| Compound | Space group | System | Theory | Remark | Highest Γ-point phonon frequency [cm⁻¹] | measured |
|---|---|---|---|---|---|---|
| Ba2CdS3 | Immm | - | MACE-MPA-0 (machine-learned potential) | without LO-TO splitting | 232 | - |
| 1T-ZrS₂ | - | - | SCAN | without LO-TO splitting | 327 | highest zone-centre phonon 332.7 cm⁻¹ (1T trigonal (phase I), powder, Raman scattering) |
| cubic IrRhZnAl | F4̄3m, No. 216 | (110) in-plane biaxial strain of -2.4%, no out-of-plane cell relaxation | SevenNet-l3i5 (machine-learned potential) | without LO-TO splitting | 319 | - |
| tetragonal CaMgSn | P4/nmm, No. 129 | - | DFT-PBEsol | without LO-TO splitting | 257 | - |